AgCd2AlSe4 in I-42m
functional: r2SCAN+rVV10
mean phonon frequency (Ag): 72 cm-1
mean phonon frequency (Cd): 99 cm-1
mean phonon frequency (Al): 312 cm-1
mean phonon frequency (Se): 151 cm-1

MnFe₃Rh₁₂ in P4/mmm
functional: r²SCAN
remark: metallic, and in good metals electrons carry most of the heat
bulk over shear modulus: 2.04
longitudinal sound speed: 5.91 km/s
transverse sound speed: 3.22 km/s
mean sound speed: 3.59 km/s
Debye temperature: 448 K
minimum lattice thermal conductivity: 1.2 W/(m K)

SrAgGa₂ in Cmcm
functional: r²SCAN
plasma frequency: 4.18 eV
rms Fermi velocity: 6.50 ×10⁵ m/s
resistivity times mean free path: 19.3 ×10⁻¹⁶ Ω m²
lowest plasma frequency: 3.92 eV
highest plasma frequency: 4.62 eV
resistivity times mean free path along best axis: 16.1 ×10⁻¹⁶ Ω m²

Ca2LaIn3 in Cmmm
functional: r²SCAN
electrons per atom (filled shells, La 5d): 2.3
band centre from the Fermi level (filled shells, La 5d): -1.89 eV
electrons per atom (filled shells, La 4f): 0.1
band centre from the Fermi level (filled shells, La 4f): -1.02 eV
electrons per atom (filled shells, In 5s): 1.4
band centre from the Fermi level (filled shells, In 5s): -5.38 eV

CaZnSi2O6 in C2/c
functional: r²SCAN
field gradient Vzz (Ca): 3.11 ×10²¹ V/m²
field gradient's asymmetry (Ca): 0.40
quadrupole coupling size (Ca): 3.07 MHz
highest NQR line (Ca): 0.647 MHz
field gradient Vzz (Zn): -9.46 ×10²¹ V/m²
field gradient's asymmetry (Zn): 0.03

TiPd2 in I4/mmm, -2% uniaxial strain along [001]
functional: MEAM (force field)
volume: 15.1 Å³ per atom

α-SnO in P4/nmm, N on O's site next to Y on Sn's site
functional: HSE06
remark: N_O–Y_Sn(0) has rearranged away from the named sites
binding energy (positive if they attract) (Fermi level at the valence band's top): 0.12 eV
binding energy (positive if they attract) (Fermi level at mid-gap): 0.12 eV
binding energy (positive if they attract) (Fermi level at the conduction band's bottom): 0.12 eV
binding energy (positive if they attract) (between neutral defects): 0.74 eV

Co₈Ir in I4/mmm
functional: PBEsol
transport electron phonon coupling (carriers by spin, minority): 0.90

UO2 in Fm-3m
functional: r2SCAN+U
mean Bader basin volume (U): 16.1 Å³
mean Bader basin volume (O): 12.5 Å³

LaTeCl in Pnma
functional: PBEsol
lowest optical phonon at the zone centre (negative if imaginary): 60.17 cm⁻¹
mean lattice thermal conductivity at 300 K: 2.689 W/(m K)
mean lattice thermal conductivity at 300 K with a single isotope of each element: 2.713 W/(m K)

BaSnGe₃O₉ in P6̄c2
functional: r²SCAN
remark: without LO-TO splitting
top optical phonon: 916 cm⁻¹
experiment: highest zone-centre phonon 904 cm⁻¹ (powder, Raman)

Ca₂Ni₃Au in R3̄m
functional: PBEsol
remark: without LO-TO splitting
top optical phonon: 240 cm⁻¹

C₉H₉Br₂CuN₂ in C2/m
functional: HSE06 with spin–orbit coupling
remark: The electrons are so heavy that they may hop rather than move in bands, which the calculation assumes
undoped conductivity over relaxation time (best conducting, 600 K): 0.00011 ×10¹⁸ per Ω m s
undoped conductivity over relaxation time (best conducting, 900 K): 0.0079 ×10¹⁸ per Ω m s
undoped conductivity over relaxation time (second, 600 K): 3.5e-05 ×10¹⁸ per Ω m s
undoped conductivity over relaxation time (second, 900 K): 0.0016 ×10¹⁸ per Ω m s
undoped conductivity over relaxation time (third, 900 K): 0.00056 ×10¹⁸ per Ω m s

HfSnO₄ in C2/m
functional: r²SCAN
mean distance from the Sn site to its 6 nearest neighbours: 2.072 Å

BaZnPF in P4/nmm, interstitial H
functional: HSE06
transition level above valence band (+1/0): 1.21 eV
transition level below conduction band (+1/0): 0.01 eV

Sm2As4O9 in P-1
functional: r²SCAN
bulk over shear modulus: 1.39
longitudinal sound speed: 3.73 km/s
transverse sound speed: 2.26 km/s
mean sound speed: 2.50 km/s
Debye temperature: 299 K
minimum lattice thermal conductivity: 0.74 W/(m K)

Sc₂V₄Fe₃C₃ in C2/c
functional: r²SCAN
plasma frequency: 1.77 eV
rms Fermi velocity: 1.64 ×10⁵ m/s
resistivity times mean free path: 28.7 ×10⁻¹⁶ Ω m²
lowest plasma frequency: 1.12 eV
highest plasma frequency: 2.07 eV
resistivity times mean free path along best axis: 22.2 ×10⁻¹⁶ Ω m²

W₃Ta in Pm3̄n
functional: MS-B86bl
energy of formation: 0.12 eV per atom

ZrFeNiAl in F4̄3m
functional: r²SCAN
bulk modulus: 143 GPa

SrPd₃ in R3̄m
functional: r²SCAN
reflectance (450 nm): 51 %
reflectance (550 nm): 57 %
reflectance (633 nm): 56 %
reflectance (650 nm): 56 %

Ag2MoO4 in Fddd
functional: r2SCAN+rVV10
net moment: 0.00 μB per atom

SrAu2Zn2 in I4/mmm
functional: optPBE-vdW
lowest optical phonon at the zone centre (negative if imaginary): 52.57 cm⁻¹

B₄PAs₂Sb in Pmm2, +1% (100) biaxial strain, out-of-plane dimension fixed
functional: r²SCAN
energy relative to the unstrained cell: 3.087 meV/atom
mean in-plane stress, positive in tension: 3.513 GPa

phosphorene/WSTe bilayer
functional: r2SCAN+rVV10 with HSE06 band edges
remark: this method failed a lab check: barrier for holes
hole barrier from the lower sheet into the upper: 0.692 eV

Ru3AuAl4 in Pmmm
functional: PBEsol
density of states within about 0.2 eV of the Fermi level: 0.220 states/eV per atom
shear modulus (Hill average): 114.8 GPa
Young's modulus (Hill average): 289.6 GPa
Poisson's ratio (Hill average): 0.261
longitudinal speed of sound in a polycrystal: 6.198 km/s
transverse speed of sound in a polycrystal: 3.523 km/s

WOBr4 in I4, S on Br's site, in equilibrium with the phases into which the crystal would decompose
functional: r2SCAN+rVV10 with HSE06 band edges
remark: further charges may be stable
formation energy with Fermi level in mid gap: 1.69 eV

Pd5Cu2Au5 in C2/m
functional: r²SCAN
mean Bader basin volume (Pd): 15.2 Å³
mean Bader basin volume (Cu): 11.2 Å³
mean Bader basin volume (Au): 17.4 Å³

K₂HgPo in Fm3̄m
functional: r2SCAN+rVV10 shifted to the HSE06 gap
direct absorption at 589 nm: 0.68 per μm
efficiency of an ideal solar cell 0.5 μm thick by direct absorption: 19.0 %

Rb₂BaCdF₆ in P2₁/c
functional: r²SCAN
volume: 19.9 Å³ per atom

YP₇ in P2₁/c
functional: HSE06 with spin–orbit coupling
undoped Seebeck coefficient (best conducting, 600 K): -441 μV/K
undoped Seebeck coefficient (best conducting, 900 K): -382 μV/K
undoped Seebeck coefficient (second, 600 K): 648 μV/K
undoped Seebeck coefficient (second, 900 K): 378 μV/K
undoped Seebeck coefficient (third, 600 K): 49 μV/K
undoped Seebeck coefficient (third, 900 K): 17 μV/K

HgCdTe₂ in P4̄m2
functional: r2SCAN+rVV10
specific heat at 300 K: 0.172 J/(g K)

SrTeO₄ in I4₁/a
functional: r²SCAN
volume: 14.9 Å³ per atom
experiment: SrTeO4 (Pbcn): volume 15.40 Å³/atom (295 K, diffraction)